We ran DFT (LDA) on Mo4Cr3WMn4Al4 (P-43m) and found that its calculated bandgap is 0.00 eV.
When B1 rubidium fluoride (+2% strain applied along the [001] axis) is calculated with WC, the calculated bandgap is 5.67 eV. In experiments on unstrained RbF (NaCl structure, Fm-3m), the band gap is 10.35 eV.
When SrY4Se6 (Cmcm) is calculated with hybrid DFT (HSE06), the calculated bandgap is 0.00 eV.
We ran r²SCAN+rVV10 on GaAlTe5 (I-4, #82) and found that its calculated bandgap is 1.46 eV.
When Tl4PbTe3 (I4/mcm, #140) is calculated with evGW0, the calculated bandgap is 0.59 eV. Experimentally, it has a band gap of 0.19 eV (tetragonal, single crystal, ellipsometry / UV-vis diffuse reflectance).
We ran r²SCAN+rVV10 on MgSiTeO5 (Cmcm, #63) and found that its calculated bandgap is 3.77 eV.
When Ag2Cu2Al7In (Fmm2) is calculated with hybrid DFT (HSE06), the calculated bandgap is 0.00 eV.
When SrLa2SnO6 (R3, #146) (ordered R3 structure with 40% unlike-atom pairs) is calculated with hybrid DFT (HSE06) (remark: doubtful: a label or description may not fit the structure that was computed), the calculated bandgap is 5.07 eV.
When BaSrCu4O4 (I-4m2, #119) is calculated with HSEsol, the calculated bandgap is 2.84 eV.
When Cr3GeC (Cmcm, #63) is calculated with DFT (r2SCAN), the calculated bandgap is 0.00 eV.
When Sr2EuS3 (P-3m1, #164) is calculated with hybrid DFT (HSE06), the calculated bandgap is 1.29 eV.
We ran DFT (r2SCAN) on Lu2Zr2O7 (C2/m, #12) and found that its calculated bandgap is 4.64 eV.